Simulation summary

| Formula | Space group | Case | Functional | Remark | Result | experiment |
|---|---|---|---|---|---|---|
| Mg2Ti3N5 | I41/a | - | r2SCAN | - | mass density 4.54 g/cm³; energy above the lowest-energy combination of other phases 17 meV per atom; atomization energy per atom 5.77 eV per atom; electronic density of states at the Fermi level N(EF) 0.22 per eV per atom | - |
| RbYO2 | P63/mmc | - | HSE06 | - | calculated minimum direct band gap 5.42 eV; mass density 5.03 g/cm³ | - |
| HfTa2NbN4 | P3m1, no. 156 | P3m1-ordered, unlike-pair fraction 20% | LDA | - | density of states within about 0.4 eV of the Fermi energy 0.228 states/eV per atom | - |
| La2Rh | I4/mcm, no. 140 | (100) slab | PBE | - | work function φ 2.47 eV | - |
| CaCd2 | P63/mmc | - | r2SCAN | - | enthalpy of formation -0.37 eV per atom | - |
| K2NiSb2 | Cmcm, no. 63 | - | r2SCAN | - | mass density 3.77 g/cm³; energy above the lowest-energy combination of other phases 136 meV per atom; atomization energy per atom 2.62 eV per atom; electronic density of states at the Fermi level N(EF) 0.55 per eV per atom | - |
| elpasolite K2NaScF6 | Fm-3m | - | r2SCAN | - | mean atomic volume 15.0 Å^3/atom | volume 15.20 Å³/atom (diffraction) |
| TiFeNi2 | P4/mmm, no. 123 | u: 6.1, kelvin: 600 | PBEsol+DMFT at 600 K with U = 6.1 eV, paramagnetic | - | Eg (DMFT, paramagnetic) 0.0 eV | - |
| Mn2CrCl6 | P4_2/mnm, no. 136 | - | r²SCAN+U | - | enthalpy of formation -1.51 eV per atom | - |
| Sc2AsTe | P6_3/mmc, no. 194 | - | r2SCAN | - | mass density 5.32 g/cm³; energy above the lowest-energy combination of other phases -30 meV per atom; atomization energy per atom 4.85 eV per atom; electronic density of states at the Fermi level N(EF) 0.54 per eV per atom | - |
| MgZn2S2Se | I-4m2, no. 119 | - | PET-OMat-S (machine-learned potential) | - | enthalpy of formation -0.97 eV per atom | - |
| CsKO | P4/nmm | - | r²SCAN+rVV10 | - | mean atomic volume 23.6 Å^3/atom | - |
| CaTaO3 | Cmcm, no. 63 | - | r²SCAN+rVV10 | - | enthalpy of formation -3.12 eV per atom | - |
| PbCdSeTe | R3m | - | rev-vdW-DF2 | - | mean atomic volume 29.4 Å^3/atom | - |
| HfTiN2 | P4/nmm | - | PBEsol | - | density of states within about 0.2 eV of the Fermi energy 0.387 states/eV per atom | - |
| YPS4 (yttrium thiophosphate) | I-4, no. 82 | - | PET-OMat-S+D3(BJ) (machine-learned potential) | without LO-TO splitting | ω_max(Γ) 537 cm^-1 | - |
| Ra2AsBr | R-3m | - | r²SCAN+rVV10 | - | mass density 6.05 g/cm³; energy above the lowest-energy combination of other phases -37 meV per atom; atomization energy per atom 3.73 eV per atom | - |
| ordered Al0.5Ga0.5N | R-3m, no. 166 | - | LAK | doubtful | orientationally averaged effective hole mass (harmonic average) 0.911 m_0 | - |
| AuCu3-type YIn3 | Pm-3m | - | r²SCAN+rVV10 | - | density of states within about 0.2 eV of the Fermi energy 0.454 states/eV per atom | - |
| shandite-type Ni3Tl2S2 | - | - | r2SCAN | the magnetic order is undecided | magnetic moment per atom 0.06 μ_B/atom | - |
| antifluorite Na2S | Fm-3m | - | PBEsol | - | electron effective mass 0.28 m_0 | - |
| δ′-strontium metasilicate | - | - | GW (G₀W₀@r²SCAN) | - | calculated band gap 7.84 eV | - |
| CaH2O2 | P-3m1, no. 164 | two-dimensional (2D) nanosheet, 2-layer slab | r²SCAN+D3(BJ) | - | geometric thickness (center to center of the outermost atoms) 9.003 Å; avg. interlayer spacing 4.782 Å | - |
| MnScTiO4 | C2/c, no. 15 | - | r²SCAN+U+rVV10 | - | magnetic moment per atom 0.00 μ_B/atom | - |
| C (carbon) | R-3m, no. 166 | - | LDA | - | mean atomic volume 8.9 Å^3/atom | C (Fd-3m): volume 5.67 Å³/atom (diffraction) |
| CsTe2O6 | R-3m, no. 166 | - | r2SCAN | - | mass density 5.66 g/cm³; energy above the lowest-energy combination of other phases -98 meV per atom; atomization energy per atom 3.76 eV per atom | - |
| ReNCl5 | P-1, no. 2 | - | r²SCAN+rVV10 | - | mean atomic volume 22.6 Å^3/atom | - |
| BaSrHfTiO6 | P4mm | - | r2SCAN | - | calculated band gap 2.28 eV | - |
| Ni6H | P-31m, no. 162 | - | phonons alone in PBEsol, with the spins held in order, at 300 K | - | intrinsic (phonon-limited) resistivity ρ at 300 K 5.06 μΩ-cm; electronic mean free path ℓ (300 K, phonon scattering only) 29.6 nm | - |
| B2 MgAg | - | - | PBEsol | - | bulk resistivity at room temperature 3.8 μΩ-cm | resistivity 4.873 μΩ cm |
| Ba3SrPb3Si | Imm2, no. 44 | - | anisotropic Eliashberg theory in r²SCAN | - | superconducting transition temperature from anisotropic Eliashberg theory with the r2SCAN functional 0.0 K | - |
| MnNiP | P-62m | - | PBE | - | magnetic moment per atom 0.00 μ_B/atom | - |